Values from experiment

As measured, BaTe (Fm-3m, 8 atoms per cell, powder, X-ray diffraction) is found to have a volume of the conventional unit cell of 342 Å³.
As measured, SO4 (F-43m, Z = 4, diffraction) is found to have a volume of the conventional unit cell of 353 Å³.
As measured, FeH4Cl2O2 (C2/m, 18 atoms per cell, diffraction) is found to have a volume of the conventional unit cell of 217 Å³.
NbO (cubic, Pm-3m, 6 atoms per cell) was studied experimentally, and its volume of the conventional unit cell equals 75 Å³.
As measured, LuFeO3 (orthorhombic perovskite, Pnma, 20 atoms per cell, Pbnm setting, powder XRD) is found to have a volume of the conventional unit cell of 219 Å³.
As measured, TiAl2 (I41/amd, 24 atoms per cell) is found to have a volume of the conventional unit cell of 382 Å³.
As measured, ZnAl2Se4 (I-4, 14 atoms per cell, powder X-ray diffraction) is found to have a volume of the conventional unit cell of 336 Å³.
YbInAu (P-62m, Z = 3, diffraction) was studied experimentally, and its volume of the conventional unit cell equals 207 Å³.
EuPtSb (Pnma, Z = 4, powder X-ray diffraction) was studied experimentally, and its volume of the conventional unit cell equals 280 Å³.
Al(FeB)2 (Cmmm, Z = 2, single crystal, 293 K, single-crystal X-ray diffraction) was studied experimentally, and its volume of the conventional unit cell equals 92 Å³.
Ca10(AsO4)6F2 (apatite, P63/m, 42 atoms per cell) was studied experimentally, and its volume of the conventional unit cell equals 561 Å³.
Sr2Bi3 (Pnna, Z = 4, diffraction) was studied experimentally, and its volume of the conventional unit cell equals 701 Å³.
PbC6PO9N3H8 (P-1, Z = 2, 213 K, diffraction) was studied experimentally, and its volume of the conventional unit cell equals 617 Å³.
As measured, KSi2P3 (C2/c, Z = 16, 296 K, diffraction) is found to have a volume of the conventional unit cell of 2150 Å³.
As measured, TiTe2 (P-3m1, Z = 1, diffraction structure refinement) is found to have a volume of the conventional unit cell of 80 Å³.
As measured, ErH9C4N2O8 (Pca21, Z = 4, 180 K, diffraction) is found to have a volume of the conventional unit cell of 902 Å³.
As measured, PdPtF6 (R-3, hexagonal axes, 24 atoms per cell, diffraction) is found to have a volume of the conventional unit cell of 315 Å³.
As measured, NaHoSe2 (α-NaFeO2 type, R-3m, Z = 3, hexagonal axes) is found to have a volume of the conventional unit cell of 304 Å³.
As measured, VSe2 (1T, P-3m1, 3 atoms per cell, single crystal, 300 K, synchrotron X-ray diffraction) is found to have a volume of the conventional unit cell of 59 Å³.
As measured, Sc3Ga2 (I4/mcm, 80 atoms per cell, diffraction) is found to have a volume of the conventional unit cell of 1630 Å³.
As measured, Ga2Gd3 (Ga2Gd3 type, I4/mcm, Z = 16) is found to have a volume of the conventional unit cell of 2050 Å³.
EuClO (P4/nmm, Z = 2, diffraction) was studied experimentally, and its volume of the conventional unit cell equals 105 Å³.
NiS (P63/mmc, Z = 2, 300 K, diffraction) was studied experimentally, and its volume of the conventional unit cell equals 55 Å³.
PrHg (Pm-3m, Z = 1, diffraction) was studied experimentally, and its volume of the conventional unit cell equals 55 Å³.
CoF2 (C4 (rutile) type, P42/mnm, Z = 2) was studied experimentally, and its volume of the conventional unit cell equals 71 Å³.
CeCo2Ni (PuNi3 type, R-3m, hexagonal axes, 36 atoms per cell, X-ray diffraction) was studied experimentally, and its volume of the conventional unit cell equals 525 Å³.
As measured, In5Bi3 (tetragonal, I4/mcm, 32 atoms per cell) is found to have a volume of the conventional unit cell of 926 Å³.
CaZnSn (P63mc, Z = 2, diffraction) was studied experimentally, and its volume of the conventional unit cell equals 143 Å³.
Co3S4 (Fd-3m, 56 atoms per cell, diffraction) was studied experimentally, and its volume of the conventional unit cell equals 831 Å³.
CuAlS2 (I-42d, Z = 4, experimental value quoted from Hahn et al.) was studied experimentally, and its volume of the conventional unit cell equals 294 Å³.
NaOCN (R3m, hexagonal axes, Z = 3) was studied experimentally, and its volume of the conventional unit cell equals 167 Å³.
ZnV2O4 (spinel, Fd-3m, 56 atoms per cell) was studied experimentally, and its volume of the conventional unit cell equals 600 Å³.